DFT results

In experiments on bulk Si (Cmcm), the smallest direct gap is 1.51 eV (single crystal, optical absorption). Within HSE, the (001) surface of open-framework Si (Si24) (Cmcm) (19.0 Å film, hydrogen-capped) is found to have a calculated min. direct gap of 1.139 eV.
Experimentally, AlAs (zincblende, F-43m) at ambient pressure has a smallest direct gap of 3.14 eV (300 K, transmission). zinc-blende AlAs (F-43m) (at 2 GPa) was studied in HSE06@PBE, where its calculated min. direct gap equals 3.004 eV.
Experimentally, La2O3 (C-form, Ia-3) has an optical gap of 5.6 eV (film, onset of strong absorption, UV absorption edge). Within vdW-DF-cx, hexagonal La2O3 (P-3m1) (at 8 GPa) is found to have a calculated min. direct gap of 3.904 eV.
InBN2 (P-4m2) was studied in GGA-PBE, where its calculated min. direct gap equals 0.717 eV.
As measured, Al0.5In0.5N (alloy, wurtzite, P63mc) has an optical gap of 2.56 eV (film, sputtered on sapphire, degenerate n-type 10^20-10^21 cm-3, Burstein-Moss shifted). Within HSE06@PBE, InAlN2 (R3m) (-1.6% biaxial strain in the (0001) plane) is found to have a calculated min. direct gap of 1.888 eV.
Ge3Si (P-4m2) (+1.5% uniaxial strain along [001]) was studied in GW (G0W0@PBE), where its calculated min. direct gap equals 1.101 eV.
α-Mg3Sb2 (keeping the Mg3Bi2 lattice) was studied in LAK, where its calculated min. direct gap equals 1.595 eV.
When Ga2AlN3 (alloy, P63mc) is measured, the band gap is 4.09 eV (film, photoluminescence peak). Within RPBE+D3, Ga2AlN3 (Imm2) is found to have a calculated min. direct gap of 2.595 eV.
In experiments on unstrained SnO2 (P42/mnm), the band gap is 3.6 eV (300 K, optical). Within GGA-PBEsol, rutile SnO2 (P42/mnm) (-2.4% biaxial strain in the (001) plane) is found to have a calculated min. direct gap of 1.061 eV.
Within HSE06@PBE, RbLuSe2 (R-3m) (keeping the RbLuS2 lattice) is found to have a calculated min. direct gap of 3.425 eV.
Within PBE+D3(BJ), WSeTe (R3m) is found to have a calculated min. direct gap of 1.435 eV.
When SrTe (Fm-3m) is measured, the smallest direct gap is 3.6 eV (optical spectroscopy). rock salt SrTe was studied in GW (G0W0@PBE), where its calculated min. direct gap equals 3.489 eV.